Ca2ThSi8O20 [I422], Al on Si's site
functional: r²SCAN with HSE06 band edges
E_ZPL (electron capture, initial charge 0): 5.20 eV
reorganization energy for electron capture by the q = 0 defect: 1.34 eV
⟨ħω⟩ (e⁻ capture, initial q = 0): 71 meV
Huang–Rhys factor (lower bound) for electron capture in the 0 charge state: 18.9
classical barrier for nonradiative electron capture in the 0 charge state: 2.76 eV
emission peak energy for radiative electron capture in charge state 0: 3.85 eV

rhombohedral La7TcBr12 [No. 148]
functional: r²SCAN+rVV10
4p-projected electron count per Br site in the occupied bands: 5.3
centre of gravity of the occupied Br 4p states with respect to the top of the valence band: -4.89 eV

P(010)/Rb2PtC2(10-10)
functional: r²SCAN+rVV10
interface separation energy: 0.374 J m-2
minimum interfacial distance: 3.45 angstrom
interface dipole Δ: 2.57 eV

cubic barium bismuthate [No. 225]
functional: HSE06 + spin-orbit coupling
relaxation-time-normalized electrical conductivity of the undoped crystal at 300 K: 0.059 ×10¹⁸ per Ω m s
relaxation-time-normalized electrical conductivity of the undoped crystal at 600 K: 1.6 ×10¹⁸ per Ω m s
relaxation-time-normalized electrical conductivity of the undoped crystal at 900 K: 5.8 ×10¹⁸ per Ω m s

Nb3Si(100)/Na3Sb(10-11)
functional: r²SCAN+rVV10
minimum interfacial distance: 2.75 angstrom
interface dipole Δ: 1.87 eV

monoclinic Sr2GaGeP [No. 11]
functional: r2SCAN
BTE-calculated LTC along the a axis at 300 K using r2SCAN: 1.48 W/mK
b-axis lattice thermal conductivity at 300 K from the Boltzmann transport equation with r2SCAN: 4.26 W/mK
c-axis lattice thermal conductivity at 300 K from the Boltzmann transport equation with r2SCAN: 1.33 W/mK
phonon mean free path at 50% cumulative lattice thermal conductivity at 300 K (BTE, r2SCAN): 19.6 nm
isotope-pure κph at T = 300 K, averaged over directions (BTE, r2SCAN): 2.39 W/mK
four-phonon scattering fraction for heat-carrying modes at 300 K from the Boltzmann transport equation with r2SCAN: 10.9 %

Mn3PtO8 [R-3m]
functional: r²SCAN+U+rVV10
electric field gradient (EFG) Vzz at manganese nuclei: 2.11 ×10²¹ V/m²
Mn-site field-gradient asymmetry parameter: 0.37
magnitude of CQ(Mn): 16.9 MHz
Mn NQR frequency ν_NQR (highest line): 4.94 MHz

HgSc2Hf2N3 [P63/mmc], (10-12) surface
functional: LDA
surface energy σ: 1.96 J m-2

wurtzite-derived magnesium germanium nitride, manganese atom occupying a magnesium lattice site, 1-in-8 replacement
functional: HSE06
calculated maximum bandgap in the neighbourhood of the Fermi energy: 3.352 eV
calculated ε(lowest unoccupied) − ε(highest occupied): 3.352 eV
total magnetic moment per cell: 5 μ_B
maximum atom-resolved spin moment: 4.225 μ_B
observed: MgGeN2 (Pna21): band gap = 4.28 eV (film, optical transmittance)

trigonal AlCr2N3 [No. 164]
functional: r²SCAN+rVV10
magnetization M: 0.00 μ_B/atom

RuIr2O7 [Cc]
functional: r²SCAN+rVV10
maximum atomic magnetic moment μ_max: 0.80 μ_B
magnetisation μ0M: 0.00 T
absolute spin polarisation at the Fermi level: 0.00 %
E(lowest non-FM order) − E(FM): -49 meV per magnetic atom

orthorhombic RaZnH4 [No. 62]
functional: r2SCAN
3d-projected electron count per Zn site in the occupied bands: 10
centre of gravity of the occupied Zn 3d states with respect to the top of the valence band: -5.15 eV
1s-projected electron count per H site in the occupied bands: 1.6
centre of gravity of the occupied H 1s states with respect to the top of the valence band: -1.71 eV

Fe2Ir [Cmcm]
functional: r2SCAN
shear modulus μ: 104 GPa
Young's modulus E: 269 GPa

cubic Ba2TiSnO6 [No. 225]
functional: AM05
formation energy: -2.84 eV atom⁻¹

monoclinic LaInGeS4 [No. 4], hole-type charge carriers
functional: HSE06 + spin-orbit coupling
peak relaxation-time-normalized power factor at 300 K: 8.3 ×10¹⁰ W/(m K² s)
peak relaxation-time-normalized power factor at 600 K: 19 ×10¹⁰ W/(m K² s)
peak relaxation-time-normalized power factor at 900 K: 28 ×10¹⁰ W/(m K² s)

monoclinic Rb2KScF6
functional: r2SCAN
m*_DOS (electrons): 0.54 m0
NC (300 K): 9.9e+18 cm⁻³
energy separation between the two lowest conduction bands: 0.25 eV
density-of-states mass md* for holes: 43 m0
valence band effective density of states Nv at 300 K: 7.1e+21 cm⁻³
ΔE(VB1–VB2): 0.00 eV

monoclinic NaIn2WF8 [No. 12]
functional: r²SCAN+U
volume per atom: 15.8 Å3/atom

trigonal BaBi2O6 [No. 162]
functional: HSE06
magnetization M: 0.00 μ_B/atom

lacunar spinel AlMo4S8 [No. 216]
functional: r2SCAN
Al RMS displacement per axis at 298 K: 0.075 angstrom
Mo RMS displacement per axis at 298 K: 0.064 angstrom
S RMS displacement per axis at 298 K: 0.075 angstrom

BaWS4 [I41/a]
functional: r²SCAN+rVV10
energy above hull (E_hull): 102 meV per atom
cohesive energy per atom: 5.03 eV atom⁻¹
mass per unit volume: 4.42 g/cm^3
formation energy E_f calculated with spin–orbit coupling (SOC): -1.195 eV atom⁻¹

trigonal Mg2Pd4In3 [No. 164]
functional: PBEsol
formation energy: -0.56 eV atom⁻¹

Pd7SnSb2Te2 [I4/mmm]
functional: r2SCAN
N(EF): 0.36 per eV per atom

tetragonal Ni2PdF6 [No. 136]
functional: r²SCAN+U
shear modulus μ: 29.4 GPa
Young's modulus E: 81.3 GPa
transverse contraction ratio: 0.38
mass per unit volume: 5.16 g/cm^3
B: 114 GPa
universal elastic anisotropy index: 7.0

monoclinic chlorofluoromethane (CH2ClF) [No. 4], at p = 4 GPa
functional: HSE06+D3
lowest zone-center optical phonon frequency (negative if imaginary): 88.19 cm⁻¹

Al(100)/RbAlF4(001)
functional: r²SCAN+rVV10
minimum interfacial distance: 3.80 angstrom
interface dipole Δ: 0.152 eV

O62.5Al25Hf12.5 glass, phosphorus atom occupying an aluminum site, averaged over sites
functional: HSE06
remark: this method failed its lab check; a learned potential made the glass
Hubbard correlation energy U_eff of the center with charge +1: -2.04 eV
Hubbard correlation energy U_eff of the center with charge 0: 2.60 eV

orthorhombic indium sulfide (In2S3) [No. 44]
functional: r²SCAN and r²SCAN+rVV10
refractive index na (E ∥ a): 2.375
nb: 2.392
nc: 2.339
observed: In2S3 (γ, P-3m1): refractive index = 2.84 (300 K, Sb-doped)

rhombohedral LaAsO3 [No. 160]
functional: PBEsol
remark: doubtful: two programs disagree under PBEsol
directional harmonic mean hole mass ⟨1/mh*⟩⁻¹: 3.510 m0

triclinic Al17O21N3 [No. 1], interstitial nitrogen
functional: r²SCAN with HSE06 band edges
remark: further charges may be stable
full width at half maximum of the emission band at 300 K for hole capture at charge -1: 0.88 eV

Ge4As2Te7(0001)/BaMg2Sb2(0001)
functional: r²SCAN+rVV10
interface separation energy: 0.49 J m-2
minimum interfacial distance: 2.96 angstrom
interface dipole Δ: 0.09 eV

hexagonal BiHg3Se3SBr(11-20) surface [No. 186]
functional: r²SCAN+rVV10
surface energy σ: 0.45 J m-2

tetragonal NaTl4F12 [No. 139]
functional: r2SCAN
density of states at the Fermi level with spin-orbit coupling: 0.08 per eV per atom